First-principles data

| Compound | Space group | Case | Method | Remark | Result | observed |
|---|---|---|---|---|---|---|
| NaMn4N4 | I4/m | - | DFT-r2SCAN | - | ΔHf -0.52 eV/atom | - |
| Ba2TlTaO6 | Fm-3m | uniaxial strain ε = -1.6% along [001] | DFT-r2SCAN | - | lowest zone-center optical phonon frequency (negative if imaginary) -95.90 cm-1 | - |
| SrRhAs2 | Cmcm | - | DFT-r2SCAN | - | K0 84 GPa | - |
| Hf2BSe | P63/mmc | - | BLYP | - | DOS near EF (about ±0.2 eV) 0.428 states/eV per atom | - |
| amorphous O-Ti (33.3 at.% Ti, balance O) | - | point defect Sb_Ti, mean value for the sites sampled | DFT-r2SCAN | the same calculation in HSE06 failed its lab check; a learned potential made the glass | trap level Et − Ev (+/0) 2.87 eV; trap level Et − Ev (0/-) 1.72 eV; trap level Et − Ev (+/-) 2.30 eV | - |
| Ca2Pd4PAs3 | P-4m2 | neutral point defect Ca_i, calculated in a cell of 40 atoms | DFT-HSE06 | - | DOS near EF (about ±0.4 eV) 0.294 states/eV per atom | - |
| BaTa2O6 | P-31m | - | DFT-HSE06 | - | theoretical band gap Eg 5.96 eV | BaTa2O6 (orthorhombic): band gap = 4.1 eV |
| full-Heusler Co2MnSn | - | - | rev-vdW-DF2 | - | ΔHf -0.09 eV/atom | formation enthalpy = -62.5 kJ/mol, or -0.162 eV per atom (at 298 K, by direct synthesis calorimetry) |
| ZnSn2Se4 | C2 | - | DFT-HSE06 | - | theoretical minimum direct band gap 1.26 eV; theoretical energy gap including spin-orbit interaction 0.50 eV; theoretical minimum direct band gap with spin-orbit coupling 1.16 eV | - |
| Ag2InAsS4 | P1 | - | DFT-r2SCAN | - | low-frequency dielectric constant 18.3 | - |
| Nb2MoSe6 | C2/m | - | r2SCAN+rVV10 | - | first-neighbor distance r(Nb–Se) 2.48 Å; first-neighbor distance r(Mo–Se) 2.59 Å | - |
| FeSi-type PdAl | - | conduction electrons | r2SCAN+SOC | The undoped crystal's own electrons and holes change the coefficient by 10 μV/K or more up to 10²¹ per cm³ at 300 K, up to 10²¹ at 600 K and up to 10²¹ at 900 K, and the second set's often at heavier doping and lower temperature too. Those values, of which some even have their sign reversed, hang on the overlap, and on giving electrons and holes the same relaxation time. HSE06 gives these bands no gap | absolute Seebeck coefficient S(T = 300 K) at doping level N = 1e+18 cm⁻³ 13 μV/K; absolute Seebeck coefficient S(T = 300 K) at doping level N = 1e+19 cm⁻³ 13 μV/K; absolute Seebeck coefficient S(T = 300 K) at doping level N = 1e+20 cm⁻³ 13 μV/K; absolute Seebeck coefficient S(T = 300 K) at doping level N = 1e+21 cm⁻³ 11 μV/K | - |
| CrNiC | Pnma | - | DFT-r2SCAN | - | maximum on-site magnetic moment 1.51 μB; spontaneous magnetization 0.00 T; magnitude of the spin polarization at the Fermi level 0.00 %; energetic preference for ferromagnetism over the lowest-lying alternative ordering -9 meV per magnetic atom | - |
| Si | - | Au_Si–S_Si | DFT-r2SCAN | - | lowest energy found relative to the nearest-neighbour configuration for defects 3.85 Å apart in charge state -1 0.95 eV; lowest energy found relative to the nearest-neighbour configuration for defects 4.52 Å apart in charge state -1 1.37 eV | - |
| La4FeOS6 | Cm | at 600 K | DFT-r2SCAN | - | size of cubic forces relative to harmonic forces in per cent for classical thermal motion 25; percentage contribution of four-phonon processes to the scattering of heat-carrying phonons 25; tunnelling contribution as a percentage of thermal conductivity 61 | - |
| double perovskite Mn2CrSbO6 | - | - | r2SCAN+U | - | mh* (27° from a) 2.6 m0; hole effective mass along the b axis 4.3 m0; effective hole mass along a direction tilted 27° from the normal to the a–b plane 5.1 m0 | - |